Computed values

At the HSE06+SOC level, CB electrons in perovskite barium tin oxide shows a Seebeck coefficient S at T = 600 K and doping concentration 1e+18 cm⁻³ of -380 uV/K, a Seebeck coefficient S at T = 600 K and doping concentration 1e+19 cm⁻³ of -192 uV/K and a Seebeck coefficient S at T = 600 K and doping concentration 1e+20 cm⁻³ of -59 uV/K.
At the HSE06 level, monoclinic Fr1 O5 Rb5 Zn2 [Cm] shows a calculated minimum vertical gap between the valence and conduction bands of 2.93 eV, a calculated E_gap with SO coupling of 2.85 eV and a calculated smallest direct gap including spin–orbit coupling (SOC) of 2.93 eV.
According to r²SCAN+U, rhombohedral H4 K2 Mn3 O12 P4 [R-3m] has a u_rms of K along c at 298 K of 0.138 angstrom, a square root of the mean-square displacement (MSD) of K along an axis normal to c at 298 K of 0.115 angstrom, a u_rms of Mn along c at 298 K of 0.100 angstrom, a square root of the mean-square displacement (MSD) of Mn along an axis normal to c at 298 K of 0.095 angstrom, a u_rms of H along c at 298 K of 0.126 angstrom and a square root of the mean-square displacement (MSD) of H along an axis normal to c at 298 K of 0.179 angstrom.
According to r²SCAN, the (110) surface of V4Rh5 [I4/mmm] (11.3 Å film) has a net magnetic moment μ of 0.47 μ_B/atom.
At the r²SCAN+rVV10 level, tetragonal La1 Na1 Pb2 S4 [I4/mmm] shows a per-axis rms displacement of Na atoms from equilibrium at 0 K of 0.075 angstrom, a per-axis rms displacement of Pb atoms from equilibrium at 0 K of 0.038 angstrom, a per-axis rms displacement of La atoms from equilibrium at 0 K of 0.038 angstrom and a per-axis rms displacement of S atoms from equilibrium at 0 K of 0.057 angstrom.
At the HSE06+BSE level, monoclinic Hf1 O5 Y2 [C2/c] shows an E_B of the lowest-lying direct exciton of 0.762 eV, a photon energy of the first optically allowed exciton resonance of 5.702 eV and a refractive index n at 589 nm with electron-hole interaction of 2.053.
At the HSE06 level, AsTe2 [P21/c] shows a calculated band gap of 0.00 eV.
According to r²SCAN+rVV10, tetragonal Rb2 Se4 Sn1 Zn1 [I-42m] has an EFG tensor eigenvalue V_zz for Rb of 5.82 ×10²¹ V/m², a (V_xx − V_yy)/V_zz at the Rb site of 0.10, a magnitude of the Rb quadrupole coupling constant of 18.8 MHz, a highest nuclear quadrupole resonance frequency of rubidium of 9.41 MHz, an EFG tensor eigenvalue V_zz for Zn of -1.69 ×10²¹ V/m² and a (V_xx − V_yy)/V_zz at the Zn site of 0.00.
At the r²SCAN level, rhombohedral Ga1 O3 Sc1 [R-3] (at 600 K) shows a median free path of the heat carriers of 21 nm, a median group speed of heat-conducting phonon modes of 4.2 km s⁻¹ and a κ-weighted median phonon relaxation time of 4.1 ps.
According to r²SCAN+rVV10, rhombohedral La3 S6 Sc1 [R-3] has a bulk modulus B of 63 GPa.
At the r²SCAN and r²SCAN+rVV10 level, orthorhombic Nb2 P1 S10 [P21212] shows a static ε_r of 5.7.
At the r²SCAN+rVV10 level, SmYbSe3 [Cmcm] shows a NN Yb–Se separation of 2.73 angstrom and a NN Sm–Se separation of 2.88 angstrom.
At the MACE-MPA-0 (machine-learned potential) level, monoclinic ordered Mg0.25Zn0.25Cd0.5Te0.5Se0.5 [Cm] shows a bulk modulus B of 40 GPa.
According to WC, tetragonal As1 Ca1 Cu2 Si1 [I4mm] (on the lattice of CaPd2SiAs) has an average DOS within approximately ±0.2 eV of the Fermi level of 0.235 states/eV per atom.
According to r²SCAN, tetragonal In1 Sn2 Sr1 [P4/mmm] has a Fermi-level DOS projected onto Sr 4d orbitals (per eV per Sr atom) of 0.45, a Fermi-level DOS projected onto In 5s orbitals (per eV per In atom) of 0.14, a Fermi-level DOS projected onto In 5p orbitals (per eV per In atom) of 0.18, a Fermi-level DOS projected onto Sn 5s orbitals (per eV per Sn atom) of 0.041 and a Fermi-level DOS projected onto Sn 5p orbitals (per eV per Sn atom) of 0.43.
At the r²SCAN level, trigonal C2 Cr3 Ga2 Nb1 [P3m1] shows an ω_p of 2.56 eV, a Fermi velocity v_F (rms) of 3.52 ×10⁵ m/s, a resistivity–mean free path product (ρλ) of 28.8 ×10⁻¹⁶ Ω m², a plasma frequency along the direction where it is lowest of 0.94 eV, a largest principal plasma frequency of 3.06 eV and a figure of merit ρλ along the optimal transport axis of 20.0 ×10⁻¹⁶ Ω m².
According to r²SCAN, tetragonal Ir2 Mo1 Ta1 [I4/mmm] has an ω_p of 7.14 eV, a Fermi velocity v_F (rms) of 6.56 ×10⁵ m/s, a resistivity–mean free path product (ρλ) of 6.87 ×10⁻¹⁶ Ω m², a plasma frequency along the direction where it is lowest of 6.26 eV, a largest principal plasma frequency of 7.54 eV and a figure of merit ρλ along the optimal transport axis of 6.00 ×10⁻¹⁶ Ω m².
At the r²SCAN level, ThW2SiC [Cmcm] shows a calculated band gap of 0.00 eV.
At the r²SCAN+U+rVV10 level, triclinic Bi1 Cl8 O2 W2 [P-1] shows an energy above hull (E_hull) of 22 meV per atom and a D_calc of 4.65 g cm⁻³.
According to r²SCAN+rVV10, orthorhombic O4 Rb5 Sm1 [Pmmn] (remark: 4f levels left out) has an energy above hull (E_hull) of 28 meV per atom and a D_calc of 4.24 g cm⁻³.
According to r²SCAN+rVV10, orthorhombic As1 La4 Se3 [Cmmm] has a mean atoms-in-molecules (AIM) charge on La of 1.58 e, a mean atoms-in-molecules (AIM) charge on As of -1.83 e and a mean atoms-in-molecules (AIM) charge on Se of -1.49 e.
At the HSE06 level, monoclinic As6 Ga4 In3 P1 [Cm] shows a calculated E_g^dir of 0.924 eV.
At the r²SCAN+SOC level, cubic Fe4 Rh1 Ti1 [F-43m] shows a local orbital moment on Ti for spin quantisation along the a axis of -0.035 μ_B, a local orbital moment on Fe for spin quantisation along the a axis of 0.049 μ_B and a local orbital moment on Rh for spin quantisation along the a axis of 0.092 μ_B.
At the PBEsol+DMFT at 600 K with a fixed double counting, paramagnetic level, Li6Nb4Mn5H30 [I-4] (double counting: fixed, bands: pbesol, kelvin: 600) shows a paramagnetic DMFT band gap of 0.0 eV, a DFT+DMFT mass enhancement factor of 1.14, a Sommerfeld coefficient γ per formula unit from DMFT of 12.1 mJ/(mol K²), a local magnetic moment at long times in dynamical mean-field theory of 0.12 μ_B and a maximum instantaneous local moment along a single axis (DMFT) of 1.70 μ_B.
According to r²SCAN+rVV10 with HSE06 band edges, Bi vacancy in AcBi3S6 [P21/m] (site 2e at 0.06 0.25 0.16, in the growth that favours it most) (remark: further charges may be stable) has a formation energy (charge +3, Fermi level at VBM) of 0.54 eV, a formation energy (charge +1, Fermi level at VBM) of 1.09 eV, a formation energy (charge 0, Fermi level at VBM) of 2.58 eV, a formation energy (charge -1, Fermi level at VBM) of 3.22 eV and a formation energy (charge -3, Fermi level at VBM) of 4.82 eV.
According to r²SCAN+U, triclinic Hg1 I6 In2 U1 [P1] has an average Bader volume of Hg of 38.9 Å3, an average Bader volume of In of 32.4 Å3, an average Bader volume of U of 22.0 Å3 and an average Bader volume of I of 51.6 Å3.
At the r²SCAN level, FeCo3Ni3 [P63/m] shows a calculated band gap of 0.00 eV.
According to r²SCAN shifted to the HSE06 gap, rhombohedral B2 H8 K1 Tl1 [R-3m] has a refractive index in the long-wavelength limit of 1.71, an ion-clamped dielectric constant of 2.92, a n at 589 nm of 1.74, a birefringence Δn at long wavelengths of 0.003, a birefringence (λ = 589 nm) of 0.003 and a V_d of 31.
At the r²SCAN level, tetragonal Al1 Ni2 Sc3 [P4/mmm] shows a mean atoms-in-molecules (AIM) charge on Sc of 1.44 e, a mean atoms-in-molecules (AIM) charge on Ni of -1.57 e and a mean atoms-in-molecules (AIM) charge on Al of -1.17 e.
At the r²SCAN level, Ag2Nb3TeS6 [Amm2] shows a bandwidth of hyperbolic dispersion of 0.06 eV and a mean ε2 over 800–2500 nm (interband only, no Drude term) of 1.5.
At the BEEF-vdW level, hexagonal Ge1 Ru1 [P6/mmm] (on the lattice of FeGe) shows a calculated band gap of 0.00 eV. Experimentally, unstrained Ge1 Ru1 (B20 cubic, P213) has a band gap of 0.15 eV (ceramic, electrical resistivity).
According to HSE06, monoclinic ordered In0.25Ga0.25Al0.5P0.5Sb0.5 [P2] (+1.2% biaxial strain in the (001) plane) has a volume per atom of 26.1 Å³ per atom.